Co3GeSi2Ti3 [No. 174]; LAK; calculated band gap: 0.00 eV
Cu2HgSSeSiTe2 [No. 8]; r²SCAN; energy of formation: -0.26 eV/atom
HfNTa [No. 129]; r²SCAN; superconducting gap: 0.68 meV; gap spread: 98 %; London penetration depth: 50 nm; coherence length: 110 nm; Sommerfeld coefficient with phonon enhancement: 5.1 mJ/(K² mol of formula units); states of both spins at Fermi level: 0.43 per eV per atom
BrCdCl5RbY [No. 1]; PET-MAD-S 1.6 (machine-learned potential); transverse speed of sound in a polycrystal: 1.385 km/s; elastic Debye temperature: 143.0 K
C17H17ClO4 [No. 2]; r2SCAN+rVV10; field gradient Vzz (Cl): 34.8 ×10²¹ V/m²; field gradient's asymmetry (Cl): 0.17; quadrupole coupling size (Cl): 68.8 MHz; highest NQR line (Cl): 34.6 MHz
Au2CoLa5N [No. 36]; r²SCAN; plasma frequency: 1.63 eV; rms Fermi velocity: 2.09 ×10⁵ m/s; resistivity times mean free path: 43.1 ×10⁻¹⁶ Ω m²; lowest plasma frequency: 1.24 eV; highest plasma frequency: 1.80 eV; resistivity times mean free path along best axis: 35.9 ×10⁻¹⁶ Ω m²
Co2InY6 [No. 71]; r²SCAN; mean Bader basin volume (Y): 22.0 Å³; mean Bader basin volume (Co): 27.5 Å³; mean Bader basin volume (In): 45.5 Å³
La6RuZn5 [No. 71]; r²SCAN; reflectance (450 nm): 58 %; reflectance (550 nm): 61 %; reflectance (633 nm): 58 %; reflectance (650 nm): 58 %
Be2Cd2S3Se [No. 38], at 2.5 gigapascals; r²SCAN; static permittivity: 8.9
N5NpTh2 [No. 15]; r²SCAN; electron mass (at 8° from c): 9.4 m_e; electron mass (at 8° from the normal to the bc plane): 16 m_e; electron mass (along b): 38 m_e
CsTiS2 [Ama2]; r2SCAN+rVV10; net moment: 0.00 μB/atom
S4SeTe2Y4 [No. 12]; r2SCAN+rVV10; electron mass (along [10−1]): 0.22 m_e; electron mass (along b): 2.8 m_e; electron mass (along [101]): 4.2 m_e
C12H12N2Te2 [No. 2], at 4 gigapascals; rVV10 (remark: without LO-TO splitting); top optical phonon: 3186 cm-1
Ba3IrC3N3 [P63/m], (0001) surface, 11.4 Å film; HSE06; calculated smallest direct gap: 0.762 eV
amorphous hafnium silicon oxynitride (Si/(Hf+Si) = 0.41, N/(N+O) = 0.33); r2SCAN+rVV10 (remark: a learned potential made the glass; this method failed its lab check; its conductivities tend to be low); Allen-Feldman thermal conductivity at 300 K: 0.653 W/(m K); thermal diffusivity at 300 K: 0.295 mm²/s
FeTi2V3 [No. 166], neutral Ti vacancy defect, Ti-rich chemical potentials; r²SCAN (remark: ends as V on Ti's site beside a vacancy of V); defect formation energy: 3.10 eV
MoNi3 [P63/mmc]; PBEsol+DMFT; largest lasting moment of a d shell in the paramagnet: 0.254 μB; largest instantaneous moment of a d shell: 1.802 μB; mass enhancement of the quasiparticles: 1.342
Ni4Nb2O9 [Pnna]; r2SCAN+U with the gap of HSE06, with independent particles; film's extinction coefficient k at 193 nm: 1.11; film's refractive index n at 193 nm: 2.41
AgCd5Cl12 [No. 12]; r2SCAN+rVV10 shifted to the HSE06 gap; refractive index at long wavelengths: 1.93; electronic permittivity: 3.72; refractive index at 589 nm: 2.06; birefringence at long wavelengths: 0.179; birefringence at 589 nm: 0.344; onset of direct absorption at 1 per μm: 1.67 eV
HfSeTe [No. 12]; r2SCAN+rVV10; mean Bader charge (Hf): 1.95 e; mean Bader charge (Te): -0.90 e; mean Bader charge (Se): -1.06 e
Cl2Hg3Te2 [No. 199]; r²SCAN; lattice constant a: 9.489 Å; vs experimental value: a = 9.33 Å
AsInPd5 [No. 123]; PBEsol; calculated band gap: 0.00 eV
NbO8Ti3 [No. 10]; r²SCAN; density: 4.69 g/cm³; energy above competing phases: 15 meV/atom; cohesive energy: 6.78 eV/atom; states at Fermi level: 0.39 per eV per atom
Ba2PPd6Zn [No. 166]; r²SCAN; states at the Fermi level per eV per atom of its element (Ba 5d): 0.36; states at the Fermi level per eV per atom of its element (Pd 4d): 0.67; states at the Fermi level per eV per atom of its element (Zn 3d): 0.024; states at the Fermi level per eV per atom of its element (P 3p): 1.39
BaCr2K2O8 [No. 166]; r²SCAN; energy above hull: 0.0 meV/atom; cohesive energy: 4.94 eV/atom; density: 3.68 g/cm³; vs experimental value: density = 3.63 g/cm³ (hexagonal, 298 K)
Al2HfTa2 [No. 127]; r²SCAN; wavelength (dip in reflectance): 640 nm; reflectance (dip in reflectance): 43 %
Li2TlMnCl8 [P-1]; r2SCAN+U; sizes of spin moments (with spin-orbit coupling, Mn): 3.80 μB; net spin moment (with spin-orbit coupling): 4.00 μB per formula unit
C15 HfW2 [Fd-3m]; r²SCAN; nearest neighbours (W–W): 2.68 Å; nearest neighbours (Hf–W): 3.15 Å
CuH6O6Sr2 [No. 14]; r2SCAN+U; energy of formation: -1.71 eV/atom
Cd4CrO8Pa [No. 160]; r2SCAN+U; energy above hull: 225 meV/atom; density: 7.28 g/cm³; formation energy with spin-orbit coupling: -1.982 eV/atom
amorphous Ba35B33Al32 oxide; r²SCAN (remark: a learned potential made the glass); static dielectric constant: 9.765
Ga2AlB2N5 [Cm]; MACE-MPA-0 (machine-learned potential); lowest optical phonon at the zone centre (negative if imaginary): 137.4 cm⁻¹